First-principles data

Q: What does DFT-r2SCAN give for Nd3S4 (space group I-43d)?
A: The volume is 22.6 Å³/atom.
Experimentally, Nd3S4 (I-43d) has a volume of 22.13 Å³/atom (diffraction).

Task: estimate the r²SCAN, without spin-orbit coupling, at 300 K result for Ca3MgCdO5 (space group Cm).
Answer: density-of-states mass of the electrons 0.39 mₑ and density-of-states mass of the holes 7.38 mₑ

Task: estimate the PET-OMAD-S (machine-learned potential) result for Li2MoS4 (space group Fd-3m).
Answer: lowest optical phonon at the zone centre (negative if imaginary) 91.81 cm⁻¹

Task: estimate the r²SCAN+U result for the (100) surface of LiFe2AlRh2O8 (space group P43212).
Answer: surface ionization energy 5.09 eV